First-principles data

1. pyrite-type PdSe2, (010) facet, t_film = 9.4 Å: optB86b-vdW vacuum work function 5.0 eV; vs experiment: PdSe2 (puckered pentagonal layered, Pbca): work function = 4.88 eV (film, 20 layers, Kelvin probe force microscopy)
2. CuO3Sr2 (space group Immm, orthorhombic): r2SCAN+rVV10 largest atomic magnetic moment 0.46 μ_B, saturation magnetic polarisation J_s 0.00 T, E(lowest non-FM order) − E(FM) -74 meV per magnetic atom; vs experiment: ordered moment = 0.06 μB (orthorhombic chain cuprate, single crystal, for Cu, muon spin rotation and neutron diffraction)